Crystal	Space group	Case	experimental value	Theory	Result
NaMgCrCl6	P-31c	-	-	HSE06	theoretical band gap 4.1 eV
CoYb3(100) slab	Pnma	7.1 Å thin film	-	r2SCAN+rVV10	work function 2.7 eV
α-MnMoO4-type chromium vanadate(001) slab	-	top layer O (out of CrO), then V, from the bulk band edges	-	HSE06	surface electron affinity 5.1 eV
Li3CdGa	P21/m	-	-	r2SCAN	wavelength (dip in reflectance) 480 nm; reflectance (dip in reflectance) 46 %
C3H6N8O	P21/c	-	-	HSE06	theoretical band gap 4.3 eV
PbHfO3	R3m	at 15 GPa	PbHfO3 (perovskite, Pbam) at ambient pressure: band gap 3.4 eV (optical measurement)	PBEsol	theoretical smallest direct gap 2.758 eV
SnRb	I41/acd	-	-	r2SCAN	nearest neighbours (Sn–Sn) 2.96 Å; nearest neighbours (Rb–Sn) 3.86 Å
Rh5Zn	P4/mmm	+0.8% biaxial strain in the (001) plane	-	rVV10	volume 15 Å³/atom
Ta2VC2	R-3m	-	-	r2SCAN	formation energy -0.6 eV/atom
IrCoAgF6	P-31c	-	-	HSE06	theoretical band gap 3.8 eV
cubic KNiF3 (100)/cubic AlP (100) stack	-	-	-	r2SCAN+rVV10 with HSE06 band edges	valence offset (film less substrate) -1.88 eV; conduction offset (film less substrate) 2.10 eV
La2W3O12 (lanthanum(III) tungstate)	C2/c	-	bulk modulus 63.4 GPa (powder, diamond-anvil-cell XRD to 6 GPa)	r2SCAN, Reuss's bound at 300 K	Reuss bulk modulus at 300 K by r2SCAN 61.3 GPa